- NbCu2Ir (No. 123): r²SCAN lowest optical phonon frequency at Γ (imaginary shown as negative) 121.6 cm-1
- Na2LiSn3 (No. 141): r²SCAN calculated density 4.58 g/cc, E_compound − E_competing phases 14 meV/atom, crystal binding energy relative to isolated atoms 2.52 eV/atom, density of states at the Fermi energy 0.27 per eV per atom
- CuSi2P3 (No. 36), nonmagnetic calculation: r²SCAN volume 17.9 Å³ per atom
- GaP:Be (N_Be = 10^17.9 cm⁻³, T_growth = 850 °C, anion share = 0.7): r²SCAN log10 p (cm^-3) 17.82, log10 of the compensating charge density in e/cm³ 12.57, supersaturation (μ − μ_sat) -0.754 eV
- lithium antimonate (No. 148): the study of doping limits (r²SCAN, against HSE06's band edges) n-type Fermi-level pinning position below the conduction band edge -0.02 eV
- Sr2RhH2 (No. 139): PBEsol calculated density 4.68 g/cc, density of states at the Fermi energy 0.42 per eV per atom
- vanadium pentoxide (No. 5): r²SCAN volume 11.6 Å³ per atom [experiment: V2O5 (Pmmn): volume 12.65 Å³/atom (diffraction)]
- As2Te2S (No. 166): r²SCAN electronic contribution to the dielectric constant 28.20
- Mn7O6F2 (No. 8): r²SCAN+U heat of formation -2.05 eV/atom
- Pd6Ge2P (P-62m): r²SCAN calculated density 10.24 g/cc, E_compound − E_competing phases -5 meV/atom, crystal binding energy relative to isolated atoms 4.49 eV/atom, density of states at the Fermi energy 0.17 per eV per atom
- LuCoAl (No. 166), nonmagnetic calculation: r²SCAN heat of formation -0.33 eV/atom
- ScAl2N3 (No. 119): LDA lowest optical phonon frequency at Γ (imaginary shown as negative) 211.4 cm-1, mean high-frequency relative permittivity 5.461, long-wavelength index of refraction (isotropic average) 2.337, birefringence Δn (n_e − n_o) 0.032
- Ra3CoO4 (No. 167): r²SCAN volume 20.3 Å³ per atom
- CsCo2F7 (P2/c): r²SCAN+U calculated density 4.29 g/cc, E_compound − E_competing phases 12 meV/atom
- B1 lanthanum phosphide, at 2 gigapascals: BLYP volume 28.5 Å³ per atom [experiment: LaP (Fm-3m) at ambient pressure: volume 27.18 Å³/atom (diffraction)]
- ordered MgHf0.5Zr0.5N2 (No. 166): HSE06 net magnetic moment μ 0.00 μB/atom